Simulation summary

r2SCAN meta-GGA run on CsMg2Zn2P3 (Pmmm) finished: volume = 23 Å³/atom
r2SCAN meta-GGA run on Cu2CoRhO4 (P2/m) finished: volume = 11 Å³/atom
DFT (PBE) run on alpha-MoB2 finished: volume = 9 Å³/atom; vs lab value: volume = 8.27 Å³/atom (diffraction)
PET-OMat-S (machine-learned potential) run on sphalerite (ZnS), +3% uniaxial strain parallel to [001] finished: volume = 20 Å³/atom; vs lab value: unstrained ZnS (F-43m): volume = 19.09 Å³/atom (diffraction)
r2SCAN meta-GGA run on Li2AgLuCl6 (C2) finished: volume = 23 Å³/atom
r2SCAN meta-GGA run on Ca4MgTi2N6 (C2/m) finished: volume = 15 Å³/atom
r2SCAN meta-GGA run on Ba8PdTe5O24 (C2/m) finished: volume = 15 Å³/atom
r2SCAN+rVV10 run on BaYAgTe3 (Cmcm) finished: volume = 32 Å³/atom; vs lab value: volume = 31.42 Å³/atom (diffraction)
r2SCAN+rVV10 run on Tl2HgSiSe4 (I-42m) finished: volume = 27 Å³/atom
HSE06 hybrid DFT run on Ba2B3S6Br (P-1) finished: volume = 26 Å³/atom
r2SCAN meta-GGA run on ErScCuZn (P4/nmm) finished: volume = 19 Å³/atom
DFT (PBEsol) run on hexagonal TiB2, under 5 GPa pressure finished: volume = 8 Å³/atom; vs lab value: TiB2 (P6/mmm) at ambient pressure: volume = 8.55 Å³/atom (diffraction)
PET-OMAD-S (machine-learned potential) run on AlWCP (P3m1) finished: volume = 15 Å³/atom
r2SCAN meta-GGA run on ScRuRhSb (F-43m) finished: volume = 16 Å³/atom
r2SCAN meta-GGA run on BeP (C2/m) finished: volume = 15 Å³/atom
DFT (PBE) run on orthorhombic OsB2, ε_biax = -1.2% in the (010) plane finished: volume = 9 Å³/atom; vs lab value: unstrained OsB2 (Pmmn): volume = 9.18 Å³/atom (diffraction)
DFT (PBEsol) run on Sm2Mg3Os (P4/mmm) finished: volume = 24 Å³/atom
PET-OMAD-S (machine-learned potential) run on Li (Im-3m), relaxed from I-43d finished: volume = 20 Å³/atom; vs lab value: volume = 21.61 Å³/atom (293 K, diffraction)
r2SCAN meta-GGA run on BaPdAl (P2_13) finished: volume = 28 Å³/atom
r2SCAN+rVV10 run on Cs4Rb2Br3Cl3 (I4/mmm) finished: volume = 35 Å³/atom
r2SCAN+D4 run on HfS3 (P2_1/m) finished: volume = 21 Å³/atom
DFT (PBEsol) run on CuBr (P63mc) finished: volume = 22 Å³/atom; vs lab value: volume = 23.77 Å³/atom (diffraction)
PET-OMAD-S (machine-learned potential) run on BaTiF6 (R-3m) finished: volume = 14 Å³/atom
PET-OMAD-S (machine-learned potential) run on InAl3Sb2As2 (P-4m2) finished: volume = 27 Å³/atom
r2SCAN+D3(BJ)-ATM+SOC run on YCdGe (P6_3/mmc) finished: volume = 22 Å³/atom
r2SCAN meta-GGA run on Ti3WC (Pm-3m) finished: volume = 14 Å³/atom
DFT-LDA run on NbWMo2 (Fm-3m) finished: volume = 16 Å³/atom
PET-MAD-S 1.6+D3(BJ) (machine-learned potential) run on Sb2Te3 (R-3m) finished: volume = 33 Å³/atom; vs lab value: volume = 31.97 Å³/atom (302 K, diffraction)
r2SCAN+U run on NiSeO3·H2O (Ama2) finished: volume = 11 Å³/atom
DFT (PBE) run on V3B4P (P-6m2) finished: volume = 9 Å³/atom
DFT (PBEsol) run on B2 CoAl (Pm-3m), under 15 GPa pressure finished: volume = 11 Å³/atom
DFT (PBEsol) run on Zn4TeO3 (P-43m) finished: volume = 15 Å³/atom